Simulation summary

compound & space group & system & functional & remark & result & expt. \\
\hline
B2 CuZr & - & +1.5% strain applied along the [111] axis & AM05 & - & DOS within ~0.2 eV of E_F 1.372 states/eV per atom; average v_F 3.011 10⁵ m/s & - \\
Sr2Fe2O5 & Pbam, no. 55 & - & hybrid DFT (HSE06) & - & calculated band gap 3.79 eV & Sr2Fe2O5 (Ima2): band gap 2.0 eV (film, optical transmission edge) \\
LiScVCl6 & P-31c, no. 163 & - & r2SCAN+U & - & energy separation between the spin-up and spin-down valence band maxima 2.03 eV; opposite-spin conduction band edge above the CBM 0.07 eV & - \\
hexagonal RbMgF3 & - & rubidium monovacancy (V(Rb)), Wyckoff position 4f (1/3, 2/3, 0.1) & r2SCAN with HSE06 band edges & further charges may be stable & zero-phonon line for electron capture in charge state 0 6.68 eV; lattice relaxation energy for electron capture by the 0 charge state 2.46 eV; mean phonon energy of the q → q − 1 electron-capture transition with q = 0 57 meV; HR factor S, lower limit (e⁻ capture, charge state 0) 43.2; configuration-coordinate crossing-point barrier for electron capture by the 0 charge state 1.81 eV; vertical emission energy for radiative electron capture by the 0 state 4.22 eV & - \\
ScAlF6 & Fm-3m, no. 225 & - & hybrid DFT (HSE06) & - & calculated smallest direct band-gap energy E_g,dir 9.22 eV; calculated band gap in the presence of spin-orbit coupling 9.20 eV & - \\
AuGaCl5 & C2/c & - & r2SCAN+rVV10 & - & nearest-neighbour bond length d(Ga–Cl) 2.13 angstrom; nearest-neighbour bond length d(Au–Cl) 2.35 angstrom & - \\
Ag3Ni2PtO6 & C2/m, no. 12 & - & hybrid DFT (HSE06) & - & calculated band gap in one spin channel 3.00 eV & - \\
Li4Ca3Sn2N6 & C2/m & - & r2SCAN shifted to the HSE06 gap & - & calculated offset of the absorption onset above the band gap 0.16 eV; direct absorption edge (α = 10 μm⁻¹) 3.40 eV; α_dir(589 nm) 0.00 per μm; ideal solar conversion efficiency of a 0.5 micron thick PV cell without phonon-assisted absorption 10.6 % & - \\